Simulation summary

GdZnInTe3 [Cmcm, orthorhombic] by r2SCAN+rVV10 → E_f -0.90 eV atom⁻¹
Sr2Cu3GaGe4 [P-4m2, tetragonal] by DFT (r2SCAN) → E_f -0.39 eV atom⁻¹
Mg2TiNbO6 [R3, rhombohedral] by DFT (r2SCAN) → E_f -3.00 eV atom⁻¹
RuSb4 [C2/c, monoclinic] by r2SCAN+rVV10 → E_f -0.08 eV atom⁻¹
CaAuZn3 [I4mm] by vdW-DF2 → E_f -0.48 eV atom⁻¹
Ir6Zn3Al2Ga [Cmmm] by PET-OMat-S (machine-learned potential) → E_f -0.50 eV atom⁻¹
(NH4)2CuF4·2H2O [C2/c, monoclinic] by r2SCAN+rVV10 → E_f -1.13 eV atom⁻¹
Mo4VN4 [I4/m, tetragonal] by PET-OMat-S (machine-learned potential) → E_f -0.47 eV atom⁻¹
EuRuGe [P4/nmm, tetragonal] by DFT (r2SCAN) → E_f -0.62 eV atom⁻¹
Ni3Pt [C2/m, monoclinic] by DFT (r2SCAN) → E_f -0.07 eV atom⁻¹
V12Rh3Pt [Pmmm, orthorhombic] by DFT (r2SCAN) → E_f -0.40 eV atom⁻¹
VRuCo2 [P4/mmm, tetragonal] by RPA@r2SCAN (remark: doubtful: it includes the strain energy of another functional's geometry) → E_f -0.08 eV atom⁻¹
LuVF7 [P2_1/m, monoclinic] by r2SCAN+U → E_f -3.63 eV atom⁻¹
K2MoBr6 [I4/m, tetragonal] by r2SCAN+U+rVV10 → E_f -1.29 eV atom⁻¹
Ba2Mg7H18 [P-1, triclinic] by DFT (r2SCAN) → E_f -0.39 eV atom⁻¹
H4B2O4 (hypodiboric acid) [P2_1/c, monoclinic] by PBE0 → E_f -1.42 eV atom⁻¹; vs experiment: H4B2O4 (phase not stated): formation enthalpy = -1410 kJ/mol (single crystal, 298.15 K, solution reaction calorimetry)
Ti3TaZn2C2 [P3m1, trigonal] by SCAN (remark: doubtful: it includes the strain energy of another functional's geometry) → E_f -0.59 eV atom⁻¹
Pb5Zr4TiO15 [P1] by DFT (r2SCAN) → E_f -2.67 eV atom⁻¹
K2Cr2USe6 [C2/m] by r2SCAN+rVV10 → E_f -1.25 eV atom⁻¹
BaInO3 [Pm-3m] by DFT (r2SCAN) → E_f -2.01 eV atom⁻¹
Na4GaI5 [C2/m, monoclinic] by hybrid DFT (HSE06) → E_f -1.26 eV atom⁻¹
MgRu2O6 [P42/mnm] by DFT (r2SCAN) → E_f -1.53 eV atom⁻¹
Hf2Mn3Fe [R-3m] by SevenNet-l3i5 (machine-learned potential) → E_f -0.31 eV atom⁻¹
KRb3Li4Te4 [P-1, triclinic] by hybrid DFT (HSE06) → E_f -1.19 eV atom⁻¹
WMo2Tc3Al [P4/nmm, tetragonal] by DFT (r2SCAN) → E_f -0.19 eV atom⁻¹
V3CrRh20 [Fmm2] by DFT (r2SCAN) → E_f -0.19 eV atom⁻¹
Cu2GeS3 (copper germanium sulphide) [Imm2, orthorhombic] by DFT (LDA) (remark: doubtful: it includes the strain energy of another functional's geometry) → E_f -0.44 eV atom⁻¹; vs experiment: Cu2GeS3 (Cc): formation enthalpy = -213.7 kJ/mol (298 K, EMF with Cu4RbCl3I2 solid electrolyte)
MoTi4N5 [I4/mmm] by DFT (r2SCAN) → E_f -1.60 eV atom⁻¹
gamma-zirconium monohydride by DFT (r2SCAN) → E_f -0.49 eV atom⁻¹
TlNbS3 [P2_1/c, monoclinic] by r2SCAN+rVV10 → E_f -0.92 eV atom⁻¹
CsRbK2Cl4 [P2/m, monoclinic] by AM05 → E_f -2.10 eV atom⁻¹
TiRhSi2 [Pnma, orthorhombic] by DFT (r2SCAN) → E_f -0.76 eV atom⁻¹